PET-OMAD-S (machine-learned potential) gives InAlN2 (R-3m) (on the lattice of ScAlN2) a G_VRH of 161.9 GPa, a modulus of elasticity (Hill average) of 412.1 GPa, a single-crystal elastic constant C11 of 521.7 GPa, a single-crystal elastic constant C12 of 223.7 GPa, a single-crystal elastic constant C13 of 154.1 GPa and a single-crystal elastic constant C33 of 614.3 GPa.
r²SCAN+U gives Li5Fe3F12 (P1) a crystallographic density Dx of 3.53 g/cm³ and a ΔE vs. competing phases of 35 meV/atom.
r²SCAN predicts that NiBaN (Pnma) has a heat of formation of -0.59 eV per atom.
r²SCAN gives LiB3O5 (I-42d) a clamped-ion dielectric permittivity ε(∞) of 2.03.
r²SCAN gives Sn3NiBa (I4mm) an energy width of the hyperbolic regime of 0.00 eV, a metric chroma (C*) of 2, a L* colour parameter of 80, an a* (+ red, − green) of 2, a CIELAB yellow-blue coordinate b* of 1 and a lowest principal plasma energy of 3.59 eV.
r²SCAN+D4 predicts that Zn4SSeTe2 (P4mm) has an average DOS within approximately ±0.4 eV of the Fermi level of 0.174 states/eV per atom.
GGA-PBEsol predicts that In2PSb (P-4m2) (+1.2% shear strain between [100] and [001]) has a ΔE vs. the undeformed cell of 0.407 meV/atom and a tangential stress of 0.368 GPa.
When ScN (Fm-3m) is measured, the static permittivity is 29.5 (film, spectroscopic ellipsometry). GGA-PBEsol gives ScN (F-43m) (at the lattice parameters of GaN) a static εr of 11.8.